## CaSi2 (R-3m, hexagonal axes, 9 atoms per cell, powder X-ray diffraction)
Lab-measured results
unit cell volume: 201.3 Å³, or 22.36 Å³ per atom

## UBe13 (Fm-3c, Z = 8, as cast)
Lab-measured results
unit cell volume: 1078 Å³, or 9.63 Å³ per atom

## TiTe2 (CdI2 type, P-3m1, 3 atoms per cell)
Lab-measured results
unit cell volume: 79.83 Å³, or 26.61 Å³ per atom

## CrGe (P213, 8 atoms per cell)
Lab-measured results
unit cell volume: 110.5 Å³, or 13.81 Å³ per atom

## NaMnSb (P4/nmm, 6 atoms per cell, neutron powder diffraction)
Lab-measured results
unit cell volume: 151.5 Å³, or 25.25 Å³ per atom

## V4CoH4C4N2O10 (Cmcm, 100 atoms per cell, 293 K, diffraction)
Lab-measured results
unit cell volume: 1151 Å³, or 11.51 Å³ per atom